First-principles data

Calculations on InPd2Ba3 (space group P21/c, no. 14) with r2SCAN yield a Vzz(In) of 13.3 ×10²¹ V/m², a η of the EFG at In of 0.28, a modulus of the indium nuclear quadrupole coupling e²Qq/h of 249 MHz and a highest-frequency In NQR line of 41.2 MHz.
Calculations on WMn4N5 (space group I-4, no. 82) with r2SCAN yield a volume per atom of 12.1 A^3/atom.
Calculations on CuPd4 (space group I4/mmm, no. 139) with EAM (force field) (remark: without LO-TO splitting) yield a highest phonon wavenumber at q = 0 (without LO–TO splitting) of 219 cm⁻¹.
Calculations on C24H30Ho2O18P6 (space group P-1, no. 2) with r²SCAN+rVV10 yield a number of electrons in occupied 5d states per Ho atom of 1.1, a VBM-referenced center of mass of the occupied Ho 5d partial DOS of -4.38 eV, a number of electrons in occupied 1s states per H atom of 0.6, a VBM-referenced center of mass of the occupied H 1s partial DOS of -5.74 eV, a number of electrons in occupied 2p states per C atom of 3.0 and a VBM-referenced center of mass of the occupied C 2p partial DOS of -4.47 eV.
With r2SCAN, we obtain for Ca7H12Cl2 (space group P-6) (at 300 K) a size of cubic forces relative to harmonic forces in per cent for classical thermal motion of 19, a percentage of the inverse lifetime of heat-carrying phonons due to four-phonon collisions of 11 and a percent of lattice heat conduction due to interband phonon tunneling of 4.
Calculations on In5IrZr (space group P4/mmm, no. 123) with r²SCAN+SOC yield a theoretical energy gap of 0.00 eV.
With r2SCAN, we obtain for Nb2BiCsO7 (space group Pmc21, no. 26) a vibrational free energy F_vib at T = 50 K of 58 meV atom⁻¹, a vibrational free energy F_vib at T = 100 K of 55 meV atom⁻¹, a vibrational free energy F_vib at T = 200 K of 42 meV atom⁻¹, a vibrational free energy F_vib at T = 298 K of 20 meV atom⁻¹, a vibrational free energy F_vib at T = 600 K of -85 meV atom⁻¹ and a vibrational free energy F_vib at T = 1000 K of -280 meV atom⁻¹.
Calculations on P4/mmm FePt(001) on Fm-3m NaBr(100) with r²SCAN+rVV10 with HSE06 band edges (remark: this method failed a lab check: a barrier's change between two metals on one substrate) yield a ΦBn of 2.51 eV and a ΦBp of 2.83 eV.
Calculations on interstitial O (O(i)) in Ta2Ca4O9 (space group P21/c, no. 14) with r²SCAN with HSE06 band edges (remark: further charges may be stable) yield a zero-phonon line for hole capture in charge state -2 of 2.84 eV, a lattice relaxation energy for hole capture by the -2 charge state of 1.19 eV, an emission peak energy for radiative hole capture in charge state -2 of 1.65 eV and a luminescence band width at room temperature for capture of a hole by the defect with charge -2 of 0.65 eV.
With r2SCAN, we obtain for Mo3WV (space group Cmcm, no. 63) an elastic tensor component C44 of 94.8 GPa, an elastic tensor component C55 of 164 GPa and an elastic tensor component C66 of 94.6 GPa.
Calculations on GaRh4Y4 (space group C2/m, no. 12) with r2SCAN yield a number of electrons in occupied 4p states per Ga atom of 2.1 and a mean energy of the filled gallium 4p states measured from the Fermi level of -3.18 eV.
With r²SCAN+rVV10, we obtain for C9H12Cl2CuN4 (space group P-1) a mean Bader atomic volume of copper of 13.1 Å³, a mean Bader atomic volume of carbon of 9.6 Å³, a mean Bader atomic volume of nitrogen of 11.3 Å³, a mean Bader atomic volume of hydrogen of 6.0 Å³ and a mean Bader atomic volume of chlorine of 31.9 Å³.
Calculations on dinickel silicide (space group Pnma, no. 62) with PBE0 yield a cell length a of 5.100 Å, a b of 3.634 Å and a cell parameter along the c axis of 6.919 Å. In the lab, it shows a = 7.061, b = 4.992, c = 3.741 Å (orthorhombic Co2Si-type, 300 K, Pbnm setting, powder x-ray diffraction, on the paper's own axes).
With r2SCAN, we obtain for AuRhHf2 (space group C2/m, no. 12) an elastic tensor component C11 of 283 GPa, an elastic tensor component C12 of 130 GPa, an elastic tensor component C13 of 114 GPa, an elastic tensor component C22 of 191 GPa, an elastic tensor component C23 of 129 GPa and an elastic tensor component C33 of 277 GPa.
Calculations on As vacancy in ZnAlAsSe (space group R3m) with r²SCAN with HSE06 band edges (remark: further charges may be stable) yield a (+3/+1) CTL above the VBM of 0.54 eV, a (+3/+1) CTL below the CBM of 1.88 eV, a (+1/−1) CTL above the VBM of 1.21 eV, a (+1/−1) CTL below the CBM of 1.20 eV, a (−1/−3) CTL above the VBM of 2.37 eV and a (−1/−3) CTL below the CBM of 0.05 eV.
Calculations on tetragonal strontium hydride chloride (001) on a cubic germanium(110) substrate, fit 4 with r²SCAN+rVV10 yield a work of interfacial separation of 0.290 J/m2, a shortest interatomic distance across the interface of 2.79 Å and an interface dipole barrier of -0.287 eV.